AmOI (space group P4/nmm) by r²SCAN+rVV10 → mean on-site force constant Φ_ii of Am 165 N/m, mean on-site force constant Φ_ii of O 124 N/m, mean on-site force constant Φ_ii of I 50 N/m
VPtSe4 (space group C2/m), same cell size and shape as MnPtSe4 by HSE06 → theoretical energy gap 0.0 eV
Na3POS3 (space group Cmc21), O-site Se, 1 out of 4 by r²SCAN+rVV10 → theoretical largest gap near E_F 2.637 eV, theoretical highest occupied to lowest unoccupied eigenvalue gap 2.637 eV
MgAl2S4 (space group R-3m), conduction-band electrons by HSE06 + spin-orbit coupling → peak relaxation-time-normalized power factor at room temperature with S at least 100 μV K⁻¹ in absolute value 23 ×10¹⁰ W/(m K² s)
BiInNbO6 (space group P42nm) by r2SCAN → average Bader charge of Bi 2.28 e, average Bader charge of In 2.03 e, average Bader charge of Nb 2.88 e, average Bader charge of O -1.20 e
Ac2MgZrTe6 (space group P21/c) by r²SCAN+rVV10 → ΔE_f -1.5 eV per atom
InSc3N4 (space group Imm2) by r2SCAN → ΔE_f -1.6 eV per atom
Cu2ZrTe2Se (space group C2/m), holes by r²SCAN + spin-orbit coupling (remark: The undoped crystal's own electrons and holes change the coefficient by 10 μV/K or more up to 10¹⁸ per cm³ at 300 K, up to 10¹⁹ at 600 K and up to 10²⁰ at 900 K, and the second set's often at heavier doping and lower temperature too. Those values hang on the gap, and on giving electrons and holes the same relaxation time. r2SCAN usually makes a gap too narrow. HSE06 gives these bands a gap of 0.60 eV) → S at carrier concentration 1e+18 cm⁻³ and T = 600 K 112 μV K⁻¹, S at carrier concentration 1e+19 cm⁻³ and T = 600 K 224 μV K⁻¹, S at carrier concentration 1e+20 cm⁻³ and T = 600 K 132 μV K⁻¹, S at carrier concentration 1e+21 cm⁻³ and T = 600 K 61 μV K⁻¹
BaPt4As6 (space group C2/c) by r2SCAN → electron Fröhlich coupling constant 0.148, e⁻ polaron binding energy 2.7 meV, electron-polaron mass m_pol 0.27 m₀, Frohlich coupling strength for holes 0.166, binding energy of the hole polaron 3.0 meV, polaronic hole mass 0.36 m₀
Ca5Cr3O12 (space group Pnma) by r²SCAN+U → Bader volume averaged over Ca sites 12.1 Å³, Bader volume averaged over Cr sites 7.9 Å³, Bader volume averaged over O sites 15.9 Å³
Mg3Te2Se (space group Cc), positive charge carriers (holes) by HSE06 + spin-orbit coupling → (PF/τ)_max (300 K) 9.3 ×10¹⁰ W/(m K² s), (PF/τ)_max (600 K) 21 ×10¹⁰ W/(m K² s), (PF/τ)_max (900 K) 26 ×10¹⁰ W/(m K² s)
palmierite-type Sr3(PO4)2, 300 K by r2SCAN → κ_L,c 2.0 W/(m K)
Ba2Pt5Au12 (space group R-3m) by r2SCAN → volume-normalised absorption cross-section of a small spherical particle in water over 400–700 nm 17 μm²/μm³, volume-normalised absorption cross-section of a small spherical particle in water over 700–1350 nm 5.9 μm²/μm³
La3CoC3 (space group P4/mmm), double counting: fixed, bands: r2scan, kelvin: 600 by r²SCAN+DMFT at 600 K with a fixed double counting, paramagnetic → PM-state E_gap (DMFT) 0.0 eV, m*/m_band (DMFT) 1.39, Sommerfeld constant per formula unit calculated within DMFT 21.1 mJ/(mol K²), DMFT long-time local moment along one axis in the paramagnetic state, maximum over sites 0.66 μ_B, largest unscreened (instantaneous) local moment along one axis within DMFT 1.49 μ_B
C14H8ClCuN5O4 (space group Cc) by HSE06 → theoretical energy gap 3.5 eV
CsDy2Cu3S5 (space group Cmcm) by r2SCAN → occupied S 3p band center relative to the valence band maximum -3.35 eV
RbMg4Bi2Sb (space group P4/mmm) by r²SCAN shifted to the HSE06 gap + spin-orbit coupling → n_⊥c (λ = 589 nm) 3.91, n_c(589 nm) 4.05
HfRuPtCu (space group Pmmm) by r2SCAN → bulk elastic modulus 214 GPa
Dy3Ni19B10 (space group C2/m) by r2SCAN → Bader volume averaged over Dy sites 14.1 Å³, Bader volume averaged over Ni sites 10.7 Å³, Bader volume averaged over B sites 7.8 Å³
Ru2MoGa (space group Fm-3m) by r2SCAN → reflectance at 450 nm 64 %, reflectance at 550 nm 59 %, reflectance at 633 nm 57 %, reflectance at 650 nm 56 %
Ca2VInAl2S8 (space group P-42m) by r²SCAN+rVV10 (remark: doubtful) → average electron effective mass 1.33 m₀
La6YS8 (space group Fm-3m) by r²SCAN+rVV10 → perceptual lightness L* 39, CIELAB a* (+ red, − green) 2, color parameter b* -2, chroma C* 3
Ca3AsCl3 (space group Pm-3m), Ca-site Li, under the most favorable growth conditions for the defect by r²SCAN+rVV10 with HSE06 band edges (remark: further charges may be stable) → defect formation energy at the valence band maximum (q = 0) 1.33 eV, defect formation energy at the valence band maximum (q = -1) 1.92 eV
Hf2RhCu3Al2 (space group P3m1) by r2SCAN → mass density 9.503 g/cm³, mean nearest-neighbor separation 2.564 Å, a-axis length 4.185 Å, c-axis length 8.114 Å, average distance from the Rh site to its 11 nearest neighbors 2.695 Å
BiO(NO3) (space group Pcca) by r²SCAN+rVV10 shifted to the HSE06 gap → n_a(589 nm) 2.14, refractive index n_b at 589 nm 2.28, n_c(589 nm) 2.15
Rh2PdSn4 (space group C2/m) by r2SCAN → Rh–Sn nearest-neighbor distance 2.63 Å, Pd–Sn nearest-neighbor distance 2.74 Å
NiCu5 (space group Amm2) by r2SCAN → ΔE_f 0.0 eV per atom
PtIr2Cu3 (space group P-6m2) by LDA (remark: without LO-TO splitting) → ω_max(Γ) 256 cm-1
Ca4Ga2Si5 (space group P2/m) by r2SCAN → absorptive part of the interband relative permittivity at 3 eV 10, absorptive part of the interband relative permittivity at 5 eV 7.9
C18H24N2O4 (space group P-1), at a pressure of 1 GPa by PET-MAD-S 1.6+D3(BJ) (machine-learned potential) → V/N 8 Å³ per atom [measured: C18H24N2O4 (P-1) at ambient pressure: volume = 9.02 Å³/atom (93 K, diffraction)]
YPtCu4 (space group F-43m) by r2SCAN → Drude plasma frequency 4.52 eV, v_F,rms 3.97 ×10⁵ m/s, ρ_0λ product 11.6 ×10⁻¹⁶ Ω m²
Ba4Zn3Bi8 (space group P-4m2) by r²SCAN+rVV10 → ΔE_f -0.6 eV per atom